Computed values

MnFe3 (Pmm2) by r2SCAN meta-GGA → magnetic moment 3.03 μB per atom
LuMg2Cr3S8 (R-3m) by r2SCAN meta-GGA → magnetic moment 0.00 μB per atom
Y6Zn2Ga (Immm) by r2SCAN meta-GGA → magnetic moment 0.00 μB per atom
ZrVMn (Imma) by r2SCAN meta-GGA → magnetic moment 0.09 μB per atom
Lu2FeCo2 (Immm) by r2SCAN meta-GGA → magnetic moment 0.00 μB per atom
wolframite-type nickel tungstate, +3% equibiaxial strain in (100), other strain components zero by vdW-DF2 (remark: not the ground state) → magnetic moment 0.33 μB per atom
MnCuGa (P63/mmc) by DFT (PBEsol) → magnetic moment 0.95 μB per atom
BaFeF4 (Cmc21) by r2SCAN+U → magnetic moment 0.00 μB per atom
Zr3N (R-3c) by r2SCAN meta-GGA → magnetic moment 0.00 μB per atom
rhombohedral La2MnNiO6 (R-3) by WC → magnetic moment 0.50 μB per atom; vs expt.: La2MnNiO6 (B-site ordered monoclinic double perovskite, P21/c): saturation moment per atom = 0.425 μB (ceramic, 10 K, SQUID-VSM magnetometry)
YCr3(BO3)4 (R32) by r2SCAN+U → magnetic moment 0.45 μB per atom
CrFe6Al3 (P21/m) by r2SCAN meta-GGA → magnetic moment 0.00 μB per atom